{"compound": "V4Ru2N", "space_group": "Fd-3m", "method": "PBEsol", "crystal density [g/cm³]": 8.27, "electronic density of states at the Fermi level N(EF) [per eV per atom]": 0.97}
{"compound": "CdPO3", "space_group": "P-31m", "method": "vdW-DF3-opt2", "net magnetic moment μ [μB per atom]": 0.00}
{"compound": "calcium dicarbide", "space_group": "Immm", "method": "r2SCAN", "cell volume per atom [Å3/atom]": 16.4, "expt.": "CaC2 (P-1): volume 16.32 Å³/atom (diffraction)"}
{"compound": "argutite (germanium(IV) oxide)", "system": "(001) surface, 4.3 Å thick film", "method": "PBE", "remark": "doubtful: it includes the strain energy of another functional's geometry", "γ_surf [J/m2]": 2.12}
{"compound": "gadolinium monotelluride", "space_group": "P-6m2", "method": "r2SCAN", "K0 [GPa]": 61}
{"compound": "Mg4Ni2PtO8 (magnesium nickel platinum oxide)", "space_group": "I4/mmm", "method": "r2SCAN", "net magnetic moment μ [μB per atom]": 0.00}
{"compound": "InAlAsSb", "space_group": "R3m", "system": "neutral In vacancy, 28-atom cell, from the pure elements", "method": "PET-MAD-S 1.6 (machine-learned potential)", "ΔEf [eV]": 1.75}
{"compound": "HfSiC2", "space_group": "R3m", "system": "(0001)-plane biaxial strain: -1.2%", "method": "PBEsol", "calculated band gap [eV]": 1.14}
{"compound": "BeHgS2 (beryllium mercury sulfide)", "space_group": "P-4m2", "method": "PBE", "cell volume per atom [Å3/atom]": 19.9}
{"compound": "Ag2BaSiS4", "space_group": "I222", "method": "r2SCAN+rVV10", "crystal density [g/cm³]": 4.67, "signed distance to the hull of all other phases (positive above) [meV per atom]": -25, "cohesive energy Ec [eV atom⁻¹]": 4.28}
{"compound": "YNiPt2", "space_group": "P63/mmc", "method": "r2SCAN", "crystal density [g/cm³]": 12.32, "cohesive energy Ec [eV atom⁻¹]": 5.80, "electronic density of states at the Fermi level N(EF) [per eV per atom]": 0.61}
{"compound": "K5AlSe4 (potassium aluminum selenide)", "space_group": "P-42m", "method": "HSE06", "heat of formation [eV atom⁻¹]": -1.16}
{"compound": "zinc-blende beryllium telluride", "system": "uniaxial [111] strain of -1%", "method": "PBEsol", "Poisson's ratio (Voigt–Reuss–Hill average)": 0.228, "polycrystalline P-wave velocity [km/s]": 4.777, "vt (polycrystal) [km/s]": 2.836, "Debye characteristic temperature from elastic data [K]": 334.2}
{"compound": "ordered Ge0.5Si0.5C", "space_group": "R3m", "system": "(11-20)-plane biaxial strain: -3.6%", "method": "PBEsol on HSE06 bands + SOC", "orientation-averaged electron mobility at 300 K [cm²/Vs]": 671.6, "mobility of electrons along the normal to the strained plane at T = 300 K [cm²/Vs]": 691.2}
{"compound": "β-cristobalite silicon(IV) oxide", "space_group": "I-42d", "system": "4 GPa", "method": "r2SCAN", "remark": "doubtful", "direction-averaged hole mass mh (harmonic mean) [m_0]": 5.111}
{"compound": "anatase TiO2", "space_group": "I41/amd", "method": "DD-r2SCANH", "calculated band gap [eV]": 3.94, "expt.": "band gap 3.26 eV (anatase, powder, 300 K, UV-VIS-NIR reflection spectroscopy)"}